Computed values

PET-OMat-S (machine-learned potential) run on Ca2Co3NiSi4 (space group C222) (remark: without LO-TO splitting) finished: top zone-centre optical mode = 376 cm-1
MACE-MPA-0 (machine-learned potential) run on O10SnTaZr3 (space group R3m, no. 160) (remark: without LO-TO splitting) finished: top zone-centre optical mode = 673 cm-1
PBEsol run on Ba2PdSe (space group R-3m, no. 166) (remark: without LO-TO splitting) finished: top zone-centre optical mode = 120 cm-1
PET-MAD-S 1.6 (machine-learned potential) run on BaCaZn (space group P4/mmm, no. 123) (remark: without LO-TO splitting) finished: top zone-centre optical mode = 161 cm-1
SevenNet-0 (machine-learned potential) run on FeMo3V4 (space group Fmmm, no. 69) (remark: without LO-TO splitting) finished: top zone-centre optical mode = 220 cm-1
PET-OMAD-S (machine-learned potential) run on V3Cr2W7 (space group Immm) (remark: without LO-TO splitting) finished: top zone-centre optical mode = 301 cm-1
r2SCAN run on Cu4Ni (space group I4/m, no. 87), (001) plane strained biaxially by +1.2% (remark: without LO-TO splitting) finished: top zone-centre optical mode = 241 cm-1
PBEsol run on As4GaIn4P (space group Imm2, no. 44) (remark: without LO-TO splitting) finished: top zone-centre optical mode = 311 cm-1
MS2 run on cubic ITl (remark: without LO-TO splitting) finished: top zone-centre optical mode = 29 cm-1; vs observed: zone-centre TO phonon 53 cm⁻¹ (CsCl type, infrared absorption)
EAM (force field) run on Ti5Ta (space group P-1) (remark: without LO-TO splitting) finished: top zone-centre optical mode = 284 cm-1
r2SCAN run on O4VY (space group Cmcm, no. 63) (remark: has imaginary modes; without LO-TO splitting) finished: top zone-centre optical mode = 942 cm-1; vs observed: O4VY (I41/amd): highest zone-centre phonon 891 cm⁻¹ (powder, FT-Raman)
HISS run on AsClSr2 (space group R-3m, no. 166) (remark: without LO-TO splitting) finished: top zone-centre optical mode = 171 cm-1